SrPd$_2$P$_2$ (I4/mmm) | GGA-PBEsol | mean atomic volume 17.2 Å³/atom; vs measured: volume 17.48 Å³/atom (diffraction)
Na$_3$PS$_4$ (Pmn2$_1$) | DD-RSH-CAM | calculated energy gap 5.57 eV; vs measured: Na3PS4 (P-421c): band gap 4.05 eV (powder, UV-vis diffuse reflectance)
Ca$_3$(CO$_2$)(SO$_4$)$_3$ (C222) | GW (G₀W₀@r2SCAN) | calculated energy gap 9.56 eV
InGaAlAs$_3$ (P3m1) | DFT-LDA | calculated minimum direct energy gap 0.164 eV